Simulation summary

Task: estimate the hybrid DFT (HSE06) result for Ga<sub>2</sub>Ge<sub>2</sub>O<sub>7</sub> in C2/c.
Answer: volume 12.2 Å³/atom

Task: estimate the r2SCAN+rVV10 result for CuTlK2Cl6 in I4/m, #87.
Answer: volume 25.3 Å³/atom

Task: estimate the DFT (r2SCAN) result for SrY<sub>5</sub> in Cm.
Answer: volume 35.9 Å³/atom

Experiment gives InVO4 (Cmcm) a volume of 13.53 Å³/atom (diffraction).
Task: estimate the PET-OMat-S (machine-learned potential) result for wolframite-type InVO<sub>4</sub>.
Answer: volume 11.5 Å³/atom

Task: estimate the DFT (r2SCAN) result for Tl<sub>2</sub>OsF<sub>6</sub> in P-3m1.
Answer: volume 16.5 Å³/atom

Q: What does DFT (r2SCAN) give for Ti<sub>4</sub>NbAl<sub>3</sub> in P4/mmm?
A: The volume is 16.4 Å³/atom.

In the lab, Rb2CuCl4·2H2O (P42/mnm) shows a volume of 17.81 Å³/atom (diffraction).
Task: estimate the DFT (r2SCAN) result for Rb<sub>2</sub>CuCl<sub>4</sub>·2H<sub>2</sub>O in P4<sub>2</sub>/mnm.
Answer: volume 17.9 Å³/atom

Task: estimate the DFT (r2SCAN) result for V6AsP in F4132.
Answer: volume 12.6 Å³/atom

Task: estimate the HSE06+D3 result for CuGa2AsS2 in I-4m2.
Answer: volume 19.5 Å³/atom

Q: What does SCAN+rVV10 give for PdSnSe<sub>4</sub> in C2/m (initial space group C2/m)?
A: The volume is 23.4 Å³/atom.

Q: What does DFT (PBEsol) give for IrTl<sub>2</sub>BiO<sub>8</sub> in Cmmm (remark: doubtful)?
A: The volume is 13.7 Å³/atom.

Task: estimate the rVV10 result for TiZr<sub>2</sub>S<sub>2</sub>Se<sub>4</sub> in C2/m ((010) biaxial strain, ε = +0.75%).
Answer: volume 24.2 Å³/atom

Task: estimate the rev-vdW-DF2 result for Li<sub>2</sub>WS<sub>4</sub> in I-42m.
Answer: volume 24.1 Å³/atom

Q: What does PET-OMat-S (machine-learned potential) give for ordered Rb<sub>0.5</sub>K<sub>0.5</sub>SrSb in P4mm?
A: The volume is 45.6 Å³/atom.

When MgMoO4·H2O (P-1) is measured, the volume is 11.79 Å³/atom (diffraction).
Task: estimate the DFT (r2SCAN) result for MgMoO<sub>4</sub>·H<sub>2</sub>O in P-1.
Answer: volume 11.8 Å³/atom

Task: estimate the DFT (r2SCAN) result for LaNiIn<sub>2</sub> in Cmcm.
Answer: volume 22.7 Å³/atom

Task: estimate the hybrid DFT (HSE06) result for BaMgTe<sub>2</sub> in Cmcm.
Answer: volume 36.8 Å³/atom

Q: What does r2SCAN+rVV10 give for GaAl<sub>2</sub>MoTe<sub>6</sub> in C2?
A: The volume is 31.5 Å³/atom.

Task: estimate the DFT (r2SCAN) result for CuAg<sub>2</sub>ZnGa in Imm2.
Answer: volume 15.5 Å³/atom

Q: What does DFT (r2SCAN) give for MgRu4Sb12 in Im-3?
A: The volume is 23.9 Å³/atom.

Task: estimate the DFT (r2SCAN) result for Ga4Al2N5Sb in Cm.
Answer: volume 13.6 Å³/atom

Task: estimate the DFT (r2SCAN) result for Sr2ZrSe4 in Cmmm.
Answer: volume 32.2 Å³/atom

Task: estimate the DFT (r2SCAN) result for Zr<sub>2</sub>As<sub>3</sub>Se in P4mm.
Answer: volume 19.5 Å³/atom

Task: estimate the DFT (r2SCAN) result for La<sub>3</sub>Pd<sub>4</sub>P<sub>4</sub> in Immm.
Answer: volume 19.6 Å³/atom